Calculated properties

SrMg2N2 (P-3m1), +0.8% biaxial strain in the (0001) plane by GGA-PBEsol => bulk modulus B0 94 GPa
Si₄TiV (F222) by r²SCAN => bulk modulus B0 166 GPa
ordered Sc₀.₂₅Ga₀.₂₅Al₀.₅N (P4mm), uniaxial strain ∥ [001]: +2% by GGA-PBEsol => bulk modulus B0 217 GPa
Cd2SeTe (P-4m2) by PET-OMAD-S (machine-learned potential) => bulk modulus B0 45 GPa
CNbV (I-4m2) by PET-MAD-S 1.6 (machine-learned potential) => bulk modulus B0 185 GPa
W (tungsten) (Im-3m) by GGA-PBEsol => bulk modulus B0 329 GPa; vs experiment: bulk modulus 310 GPa (bcc, 298 K)
3R-silver indium oxide, under 8 GPa pressure by GGA-PBEsol => bulk modulus B0 160 GPa
Al₃CoCu (P3m1) by SevenNet-0 (machine-learned potential) => bulk modulus B0 121 GPa
InNi₄Sc (F-43m) by r²SCAN => bulk modulus B0 164 GPa
B₂NP (P3m1) by PET-OMAD-S (machine-learned potential) => bulk modulus B0 216 GPa
Li2O (Fm-3m) by GGA-PBEsol => bulk modulus B0 84 GPa; vs experiment: bulk modulus 90 GPa (anti-fluorite)
PSeU (P4/nmm) by r2SCAN+rVV10 => bulk modulus B0 91 GPa
C₄HfNb₃ (Pm-3m) by GGA-PBEsol => bulk modulus B0 305 GPa
Al₂NP (P-4m2) by GGA-PBEsol => bulk modulus B0 125 GPa
zinc-blende GaSb (F-43m), at 4 GPa by PET-OMAD-S (machine-learned potential) => bulk modulus B0 67 GPa; vs experiment: GaSb (F-43m) at ambient pressure: bulk modulus 57 GPa
GdB₆ (gadolinium hexaboride) (Pm-3m) by GGA-PBE => bulk modulus B0 169 GPa; vs experiment: bulk modulus 190 GPa (single crystal, 298 K, X-ray compression)